PET-OMAD-S (machine-learned potential) predicts that trigonal In2NP (space group P3m1) has a lowest optical phonon frequency at Γ (imaginary shown as negative) of 63.03 1/cm, an α_V/3 (300 K) of 4.914 10⁻⁶/K, a CTE perpendicular to c at 300 K of 0.388 10⁻⁶/K, a linear thermal expansion coefficient parallel to the c axis at 300 K of 13.97 10⁻⁶/K, a mean Gruneisen parameter ⟨γ⟩ (300 K) of 0.704 and a molar heat capacity at constant pressure and 300 K of 86.48 J/(mol K).

PET-OMAD-S (machine-learned potential) predicts that L21 GaPd2Sc has a lowest optical phonon frequency at Γ (imaginary shown as negative) of 94.55 1/cm, an α_V/3 (300 K) of 16.30 10⁻⁶/K, a mean Gruneisen parameter ⟨γ⟩ (300 K) of 2.576, a molar heat capacity at constant pressure and 300 K of 99.20 J/(mol K) and an entropy at 298.15 K of 156.40 J/(mol K).

PET-OMAD-S (machine-learned potential) gives NiCu2 (space group Immm) a lowest optical phonon frequency at Γ (imaginary shown as negative) of 156.0 1/cm, an α_V/3 (300 K) of 14.06 10⁻⁶/K, a mean Gruneisen parameter ⟨γ⟩ (300 K) of 2.057, a molar heat capacity at constant pressure and 300 K of 71.55 J/(mol K) and an entropy at 298.15 K of 89.58 J/(mol K).

PBEsol gives fluorite-type NbH2 a lowest optical phonon frequency at Γ (imaginary shown as negative) of 1118 1/cm, an α_V/3 (300 K) of 4.317 10⁻⁶/K, a mean Gruneisen parameter ⟨γ⟩ (300 K) of 1.207, a molar heat capacity at constant pressure and 300 K of 28.827 J/(mol K) and an entropy at 298.15 K of 33.90 J/(mol K).

PET-OMAD-S (machine-learned potential) gives matlockite (PbFCl) (space group P4/nmm) a lowest optical phonon frequency at Γ (imaginary shown as negative) of 45.31 1/cm, an α_V/3 (300 K) of 31.68 10⁻⁶/K, a CTE perpendicular to c at 300 K of 33.50 10⁻⁶/K, a linear thermal expansion coefficient parallel to the c axis at 300 K of 28.04 10⁻⁶/K, a mean Gruneisen parameter ⟨γ⟩ (300 K) of 2.554 and a molar heat capacity at constant pressure and 300 K of 76.86 J/(mol K).

PBEsol predicts that NbWMo2 (space group Fm-3m) has a lowest optical phonon frequency at Γ (imaginary shown as negative) of 188.2 1/cm, an α_V/3 (300 K) of 4.776 10⁻⁶/K, a mean Gruneisen parameter ⟨γ⟩ (300 K) of 1.572, a molar heat capacity at constant pressure and 300 K of 94.52 J/(mol K) and an entropy at 298.15 K of 116.00 J/(mol K).

PET-OMAD-S (machine-learned potential) predicts that D022 Pd3Nb has a lowest optical phonon frequency at Γ (imaginary shown as negative) of 146.4 1/cm, an α_V/3 (300 K) of 10.71 10⁻⁶/K, a CTE perpendicular to c at 300 K of 9.116 10⁻⁶/K, a linear thermal expansion coefficient parallel to the c axis at 300 K of 13.88 10⁻⁶/K, a mean Gruneisen parameter ⟨γ⟩ (300 K) of 2.538 and a molar heat capacity at constant pressure and 300 K of 97.56 J/(mol K).

Experimentally, MoSrO4 (I41/a) has a linear thermal expansion coefficient of 11.5 10⁻⁶/K (powder, 298 to 1273 K, high-temperature X-ray diffraction), a Grüneisen parameter of 1.034 (Hill average from single-crystal elastic constants, ultrasonic pulse), a heat capacity of 116.7 J/(mol K) (298.15 K, low-temperature calorimetry) and a standard entropy of 30.8 cal/(mol K) (298 K). PBEsol gives scheelite-type MoSrO4 (space group I41/a) a lowest optical phonon frequency at Γ (imaginary shown as negative) of 90.13 1/cm, an α_V/3 (300 K) of 12.54 10⁻⁶/K, a mean Gruneisen parameter ⟨γ⟩ (300 K) of 1.218, a molar heat capacity at constant pressure and 300 K of 116.70 J/(mol K) and an entropy at 298.15 K of 136.08 J/(mol K).

PBEsol gives tetragonal TiTaC2 (space group P4/mmm) a lowest optical phonon frequency at Γ (imaginary shown as negative) of 240.6 1/cm, an α_V/3 (300 K) of 5.256 10⁻⁶/K, a CTE perpendicular to c at 300 K of 5.306 10⁻⁶/K, a linear thermal expansion coefficient parallel to the c axis at 300 K of 5.155 10⁻⁶/K, a mean Gruneisen parameter ⟨γ⟩ (300 K) of 1.721 and a molar heat capacity at constant pressure and 300 K of 72.04 J/(mol K).

When Ni3Si (Pm-3m) is measured, the linear thermal expansion coefficient is 9 10⁻⁶/K (300 K). PET-OMAD-S (machine-learned potential) predicts that β1-Ni3Si has a lowest optical phonon frequency at Γ (imaginary shown as negative) of 205.3 1/cm, an α_V/3 (300 K) of 10.28 10⁻⁶/K, a mean Gruneisen parameter ⟨γ⟩ (300 K) of 2.056, a molar heat capacity at constant pressure and 300 K of 91.28 J/(mol K) and an entropy at 298.15 K of 100.72 J/(mol K).

PET-OMAD-S (machine-learned potential) predicts that InGaN2 (space group P3m1) has a lowest optical phonon frequency at Γ (imaginary shown as negative) of 100.5 1/cm, an α_V/3 (300 K) of 4.264 10⁻⁶/K, a CTE perpendicular to c at 300 K of 5.370 10⁻⁶/K, a linear thermal expansion coefficient parallel to the c axis at 300 K of 2.052 10⁻⁶/K, a mean Gruneisen parameter ⟨γ⟩ (300 K) of 0.814 and a molar heat capacity at constant pressure and 300 K of 76.20 J/(mol K).

In the lab, AlN (P63mc) shows a linear thermal expansion coefficient of 4.6 10⁻⁶/K (hexagonal), a linear thermal expansion coefficient of 5.27 10⁻⁶/K (hexagonal, in the basal plane, 293 to 1073 K), a linear thermal expansion coefficient of 4.2 10⁻⁶/K (along c, 293 to 1073 K) and a heat capacity of 30.4 J/(mol K). LDA predicts that AlN has a lowest optical phonon frequency at Γ (imaginary shown as negative) of 238.3 1/cm, an α_V/3 (300 K) of 2.769 10⁻⁶/K, a CTE perpendicular to c at 300 K of 2.972 10⁻⁶/K, a linear thermal expansion coefficient parallel to the c axis at 300 K of 2.361 10⁻⁶/K, a mean Gruneisen parameter ⟨γ⟩ (300 K) of 0.722 and a molar heat capacity at constant pressure and 300 K of 30.04 J/(mol K).

PET-OMAD-S (machine-learned potential) gives cubic SnNi2Zr (space group Fm-3m) a lowest optical phonon frequency at Γ (imaginary shown as negative) of 106.1 1/cm, an α_V/3 (300 K) of 16.36 10⁻⁶/K, a mean Gruneisen parameter ⟨γ⟩ (300 K) of 2.752, a molar heat capacity at constant pressure and 300 K of 99.96 J/(mol K) and an entropy at 298.15 K of 155.96 J/(mol K).

PET-OMAD-S (machine-learned potential) gives cubic BiPdSe (space group P213) a lowest optical phonon frequency at Γ (imaginary shown as negative) of 47.12 1/cm, an α_V/3 (300 K) of 10.58 10⁻⁶/K, a mean Gruneisen parameter ⟨γ⟩ (300 K) of 1.556, a molar heat capacity at constant pressure and 300 K of 73.53 J/(mol K) and an entropy at 298.15 K of 123.48 J/(mol K).

PET-OMAD-S (machine-learned potential) gives A15 W3Si a lowest optical phonon frequency at Γ (imaginary shown as negative) of 106.5 1/cm, an α_V/3 (300 K) of 5.791 10⁻⁶/K, a mean Gruneisen parameter ⟨γ⟩ (300 K) of 1.810, a molar heat capacity at constant pressure and 300 K of 92.88 J/(mol K) and an entropy at 298.15 K of 121.68 J/(mol K).

PET-OMAD-S (machine-learned potential) predicts that TaSiC2 (space group P3m1) has a lowest optical phonon frequency at Γ (imaginary shown as negative) of 133.5 1/cm, an α_V/3 (300 K) of 2.865 10⁻⁶/K, a mean Gruneisen parameter ⟨γ⟩ (300 K) of 0.741, a molar heat capacity at constant pressure and 300 K of 68.12 J/(mol K) and an entropy at 298.15 K of 65.48 J/(mol K).

In experiments on AlTi (δ) at ambient pressure, the standard entropy is 52.3 J/(mol K) (298 K). In experiments on AlTi (γ, P4/mmm) at ambient pressure, the linear thermal expansion coefficient is 11 10⁻⁶/K (polycrystal, 300 K). PBEsol predicts that γ-AlTi (space group P4/mmm) (at 8 GPa) has a lowest optical phonon frequency at Γ (imaginary shown as negative) of 293.4 1/cm, an α_V/3 (300 K) of 7.101 10⁻⁶/K, a mean Gruneisen parameter ⟨γ⟩ (300 K) of 1.282, a molar heat capacity at constant pressure and 300 K of 44.96 J/(mol K) and an entropy at 298.15 K of 44.70 J/(mol K).

PBEsol gives antifluorite Na2Se (space group Fm-3m) a lowest optical phonon frequency at Γ (imaginary shown as negative) of 158.5 1/cm, an α_V/3 (300 K) of 27.23 10⁻⁶/K, a mean Gruneisen parameter ⟨γ⟩ (300 K) of 1.346, a molar heat capacity at constant pressure and 300 K of 74.25 J/(mol K) and an entropy at 298.15 K of 111.54 J/(mol K).

PBEsol predicts that rhombohedral MgSiSe3 (space group R-3) has a lowest optical phonon frequency at Γ (imaginary shown as negative) of 100.3 1/cm, an α_V/3 (300 K) of 11.58 10⁻⁶/K, a mean Gruneisen parameter ⟨γ⟩ (300 K) of 1.278, a molar heat capacity at constant pressure and 300 K of 116.65 J/(mol K) and an entropy at 298.15 K of 155.75 J/(mol K).

PBEsol gives TcSi (space group P213) a lowest optical phonon frequency at Γ (imaginary shown as negative) of 163.9 1/cm, an α_V/3 (300 K) of 6.334 10⁻⁶/K, a mean Gruneisen parameter ⟨γ⟩ (300 K) of 1.692, a molar heat capacity at constant pressure and 300 K of 44.70 J/(mol K) and an entropy at 298.15 K of 46.94 J/(mol K).

PBEsol gives trigonal Al3PN2 (space group P3m1) a lowest optical phonon frequency at Γ (imaginary shown as negative) of 113.8 1/cm, an α_V/3 (300 K) of 2.818 10⁻⁶/K, a mean Gruneisen parameter ⟨γ⟩ (300 K) of 0.461, a molar heat capacity at constant pressure and 300 K of 108.66 J/(mol K) and an entropy at 298.15 K of 90.72 J/(mol K).

PET-OMAD-S (machine-learned potential) predicts that hexagonal Zn5Sr (space group P6/mmm) has a lowest optical phonon frequency at Γ (imaginary shown as negative) of 91.50 1/cm, an α_V/3 (300 K) of 22.86 10⁻⁶/K, a CTE perpendicular to c at 300 K of 26.40 10⁻⁶/K, a linear thermal expansion coefficient parallel to the c axis at 300 K of 15.79 10⁻⁶/K, a mean Gruneisen parameter ⟨γ⟩ (300 K) of 1.897 and a molar heat capacity at constant pressure and 300 K of 150.60 J/(mol K).

PET-OMAD-S (machine-learned potential) gives Nb3Ir (space group Pm-3n) a lowest optical phonon frequency at Γ (imaginary shown as negative) of 107.9 1/cm, an α_V/3 (300 K) of 6.408 10⁻⁶/K, a mean Gruneisen parameter ⟨γ⟩ (300 K) of 1.666, a molar heat capacity at constant pressure and 300 K of 96.56 J/(mol K) and an entropy at 298.15 K of 143.04 J/(mol K).

PBEsol predicts that Hf4CN3 (space group Pm-3m) has a lowest optical phonon frequency at Γ (imaginary shown as negative) of 153.4 1/cm, an α_V/3 (300 K) of 5.844 10⁻⁶/K, a mean Gruneisen parameter ⟨γ⟩ (300 K) of 1.774, a molar heat capacity at constant pressure and 300 K of 157.36 J/(mol K) and an entropy at 298.15 K of 167.44 J/(mol K).

PBEsol predicts that tetragonal ordered Sn0.5Ge0.5Se2 (space group I-4) has a lowest optical phonon frequency at Γ (imaginary shown as negative) of 40.09 1/cm, an α_V/3 (300 K) of 13.77 10⁻⁶/K, a mean Gruneisen parameter ⟨γ⟩ (300 K) of 0.373, a molar heat capacity at constant pressure and 300 K of 71.43 J/(mol K) and an entropy at 298.15 K of 125.43 J/(mol K).

PET-OMAD-S (machine-learned potential) predicts that tetragonal Zn2MgTe3 (space group I-4m2) has a lowest optical phonon frequency at Γ (imaginary shown as negative) of 47.87 1/cm, an α_V/3 (300 K) of 9.283 10⁻⁶/K, a mean Gruneisen parameter ⟨γ⟩ (300 K) of 0.908, a molar heat capacity at constant pressure and 300 K of 144.18 J/(mol K) and an entropy at 298.15 K of 242.64 J/(mol K).

In experiments on Al2S3 (P61), the heat capacity is 105.1 J/(mol K) (single crystal, 298 K) and the standard entropy is 116.9 J/(mol K) (298.15 K, evaluated compilation). PET-OMAD-S (machine-learned potential) gives monoclinic Al2S3 (space group Cc) a lowest optical phonon frequency at Γ (imaginary shown as negative) of 77.76 1/cm, an α_V/3 (300 K) of 12.85 10⁻⁶/K, a mean Gruneisen parameter ⟨γ⟩ (300 K) of 0.777, a molar heat capacity at constant pressure and 300 K of 106.20 J/(mol K) and an entropy at 298.15 K of 121.45 J/(mol K).

PBEsol predicts that L12 Rh3Ti has a lowest optical phonon frequency at Γ (imaginary shown as negative) of 173.7 1/cm, an α_V/3 (300 K) of 8.208 10⁻⁶/K, a mean Gruneisen parameter ⟨γ⟩ (300 K) of 2.211, a molar heat capacity at constant pressure and 300 K of 97.44 J/(mol K) and an entropy at 298.15 K of 122.04 J/(mol K).

When NbB2 (P6/mmm) is measured, the linear thermal expansion coefficient is 8.2 10⁻⁶/K (mean coefficient, dilatometry), the linear thermal expansion coefficient is 5.51 10⁻⁶/K (polycrystal, in the basal plane, 298 to 1023 K, high-temperature X-ray diffraction), the linear thermal expansion coefficient is 8.5 10⁻⁶/K (powder, along c, 300 K, high-temperature X-ray diffraction) and the heat capacity is 48 J/(mol K) (hexagonal). PBEsol gives AlB2-type NbB2 (space group P6/mmm) a lowest optical phonon frequency at Γ (imaginary shown as negative) of 437.8 1/cm, an α_V/3 (300 K) of 5.599 10⁻⁶/K, a CTE perpendicular to c at 300 K of 3.105 10⁻⁶/K, a linear thermal expansion coefficient parallel to the c axis at 300 K of 10.59 10⁻⁶/K, a mean Gruneisen parameter ⟨γ⟩ (300 K) of 1.699 and a molar heat capacity at constant pressure and 300 K of 49.53 J/(mol K).

PBEsol gives rhombohedral Al2NP (space group R3m) a lowest optical phonon frequency at Γ (imaginary shown as negative) of 148.3 1/cm, a molar heat capacity at constant pressure and 300 K of 76.16 J/(mol K) and an entropy at 298.15 K of 67.24 J/(mol K).

PET-OMAD-S (machine-learned potential) gives rhombohedral YNaS2 (space group R-3m) a lowest optical phonon frequency at Γ (imaginary shown as negative) of 125.5 1/cm, an α_V/3 (300 K) of 23.99 10⁻⁶/K, a CTE perpendicular to c at 300 K of 10.04 10⁻⁶/K, a linear thermal expansion coefficient parallel to the c axis at 300 K of 51.89 10⁻⁶/K, a mean Gruneisen parameter ⟨γ⟩ (300 K) of 1.966 and a molar heat capacity at constant pressure and 300 K of 96.96 J/(mol K).

PBEsol gives tetragonal ordered Ge0.375Si0.625 (space group P-4m2) a lowest optical phonon frequency at Γ (imaginary shown as negative) of 91.20 1/cm, an α_V/3 (300 K) of 3.819 10⁻⁶/K, a mean Gruneisen parameter ⟨γ⟩ (300 K) of 0.574, a molar heat capacity at constant pressure and 300 K of 21.21 J/(mol K) and an entropy at 298.15 K of 24.07 J/(mol K).